According to r2SCAN+D4, hexagonal ZrNb2 in P6_3/mmc, #194 has a shear modulus of 31 GPa and an elastic modulus of 87 GPa.
According to r2SCAN+D3, half-Heusler LiCdP in F-43m, #216 has a length of lattice vector a of 6.045 Å. Measurements on LiCdP (F-43m) find a = 6.087 Å (experimental value quoted from Pearson's Handbook).
According to r2SCAN, orthorhombic LaYbS3 in Pnma, #62 (at 600 K) has a κ_L along a of 1.0 W/mK, a b-direction phonon thermal conductivity k_ph of 0.77 W/mK and a c-axis phonon thermal conductivity k_ph of 0.74 W/mK.
At the r2SCAN level, Fe2Sb3As in Pm shows an average Bader volume per Fe atom of 12.8 Å3, an average Bader volume per Sb atom of 24.1 Å3 and an average Bader volume per As atom of 21.3 Å3.
At the r2SCAN+rVV10 level, monoclinic Y6As5 in C2/m, #12 shows a number of interstitial electrons per formula unit of 0.18.
At the r2SCAN + spin-orbit coupling level, MgZn7O8 in P3m1 shows a Seebeck coefficient at zero doping and 900 K with 1/τ(E) ∝ DOS(E) of -832 μV K⁻¹.
According to r2SCAN+U, tetragonal ZnCoGeO4 in P4_122, #91 (at 300 K) has a frequency below which phonons contribute 50% of κ_L in 100 nm grains of 87 cm^-1 and a frequency below which phonons contribute 90% of κ_L in 100 nm grains of 202 cm^-1.
At the r2SCAN+U+rVV10 level, trigonal MnV3Cl8 in P-3m1, #164 shows a shear modulus of 14 GPa and an elastic modulus of 35 GPa.